First-principles data

With HSE06, we obtain for LiCu2F4 (P21/m) a maximum magnitude of the atomic-sphere moment μ(Cu) of 0.42 Bohr magnetons.
Calculations on Rb3NaV2Cl9 (C2/m) with HSE06 yield a maximum magnitude of the atomic-sphere moment μ(V) of 2.10 Bohr magnetons.
With HSE06, we obtain for Tl2VBr4 (Pbam) a maximum magnitude of the atomic-sphere moment μ(V) of 2.59 Bohr magnetons.
With HSE06, we obtain for Rb2GaVF6 (R-3m) a maximum magnitude of the atomic-sphere moment μ(V) of 1.55 Bohr magnetons.
With HSE06, we obtain for Rb2PtNpO6 (I4/mmm) a maximum magnitude of the atomic-sphere moment μ(Np) of 0.87 Bohr magnetons, a maximum magnitude of the atomic-sphere moment μ(Pt) of 0.74 Bohr magnetons and a maximum magnitude of the atomic-sphere moment μ(O) of 0.36 Bohr magnetons.
Calculations on AlMoO(PO4)2 (P4/ncc) with HSE06 yield a maximum magnitude of the atomic-sphere moment μ(Mo) of 0.42 Bohr magnetons.
With HSE06, we obtain for AgNi3(HPO4)2(PO4) (C2/c) a maximum magnitude of the atomic-sphere moment μ(Ni) of 1.76 Bohr magnetons.
Calculations on Na3UI2Cl6 (C2/m) with HSE06 yield a maximum magnitude of the atomic-sphere moment μ(U) of 1.08 Bohr magnetons.
With HSE06, we obtain for Mn2Sb2O7 (Fd-3m) a maximum magnitude of the atomic-sphere moment μ(Mn) of 4.33 Bohr magnetons.
With HSE06, we obtain for ScTiS (P4/nmm) a maximum magnitude of the atomic-sphere moment μ(Ti) of 0.79 Bohr magnetons.
With HSE06, we obtain for Ni3TeO6 (P21/c) a maximum magnitude of the atomic-sphere moment μ(Ni) of 1.70 Bohr magnetons and a maximum magnitude of the atomic-sphere moment μ(O) of 0.10 Bohr magnetons. Experiment gives Ni3TeO6 (R3) an ordered moment of 2.03 μB (for Ni, neutron powder diffraction).
With HSE06, we obtain for CeBr2Cl (P2_1/m) a maximum magnitude of the atomic-sphere moment μ(Ce) of 0.99 Bohr magnetons.
Calculations on YO2 (P-1) with HSE06 yield a maximum magnitude of the atomic-sphere moment μ(O) of 0.31 Bohr magnetons.
With HSE06, we obtain for CrV16O41 (Pmm2) a maximum magnitude of the atomic-sphere moment μ(Cr) of 1.03 Bohr magnetons, a maximum magnitude of the atomic-sphere moment μ(V) of 0.51 Bohr magnetons and a maximum magnitude of the atomic-sphere moment μ(O) of 0.16 Bohr magnetons.
Calculations on quadruple perovskite AgCu3V4O12 with HSE06 yield a maximum magnitude of the atomic-sphere moment μ(V) of 0.76 Bohr magnetons and a maximum magnitude of the atomic-sphere moment μ(Cu) of 0.70 Bohr magnetons.
With HSE06, we obtain for CoSiO3 (Pbca) a maximum magnitude of the atomic-sphere moment μ(Co) of 2.64 Bohr magnetons.
With HSE06, we obtain for AgBrF3 (P1) a maximum magnitude of the atomic-sphere moment μ(Ag) of 0.48 Bohr magnetons.
Calculations on Fe13Ti7O30 (P1) with HSE06 yield a maximum magnitude of the atomic-sphere moment μ(Fe) of 3.95 Bohr magnetons and a maximum magnitude of the atomic-sphere moment μ(O) of 0.15 Bohr magnetons.
With HSE06, we obtain for MgTi2S4 (C2/m) a maximum magnitude of the atomic-sphere moment μ(Ti) of 0.77 Bohr magnetons.
Calculations on PbMnCl4 (I41/amd) with HSE06 yield a maximum magnitude of the atomic-sphere moment μ(Mn) of 4.33 Bohr magnetons.
Calculations on NaTlNiCl6 (P-31c) with HSE06 yield a maximum magnitude of the atomic-sphere moment μ(Ni) of 1.70 Bohr magnetons.
Calculations on Cs2LaNp3O12 (R-3m) with HSE06 yield a maximum magnitude of the atomic-sphere moment μ(Np) of 0.92 Bohr magnetons.
Calculations on LiCrBr4 (P2/m) with HSE06 yield a maximum magnitude of the atomic-sphere moment μ(Cr) of 2.93 Bohr magnetons.
With HSE06, we obtain for Ba2CaCoFe2F14 (C2/c) a maximum magnitude of the atomic-sphere moment μ(Fe) of 4.09 Bohr magnetons, a maximum magnitude of the atomic-sphere moment μ(Co) of 2.62 Bohr magnetons and a maximum magnitude of the atomic-sphere moment μ(F) of 0.10 Bohr magnetons.
With HSE06, we obtain for Ca2MnF6 (P4_2/mnm) a maximum magnitude of the atomic-sphere moment μ(Mn) of 4.30 Bohr magnetons.
With HSE06, we obtain for CuP4O11 (P-1) a maximum magnitude of the atomic-sphere moment μ(Cu) of 0.83 Bohr magnetons.
With HSE06, we obtain for Rb3NiPu2O9 (P-3m1) a maximum magnitude of the atomic-sphere moment μ(Pu) of 2.36 Bohr magnetons, a maximum magnitude of the atomic-sphere moment μ(Ni) of 1.68 Bohr magnetons and a maximum magnitude of the atomic-sphere moment μ(O) of 0.32 Bohr magnetons.
With HSE06, we obtain for Rb2PbCuF6 (I4/m) a maximum magnitude of the atomic-sphere moment μ(Cu) of 0.82 Bohr magnetons.
With HSE06, we obtain for MnInMoF6 (P-31c) a maximum magnitude of the atomic-sphere moment μ(Mn) of 4.30 Bohr magnetons and a maximum magnitude of the atomic-sphere moment μ(Mo) of 1.77 Bohr magnetons.